formula  theory  volume [Å³/atom]  experiment
B19 IrW  PBEsol  14.7  volume = 14.78 Å³/atom (diffraction)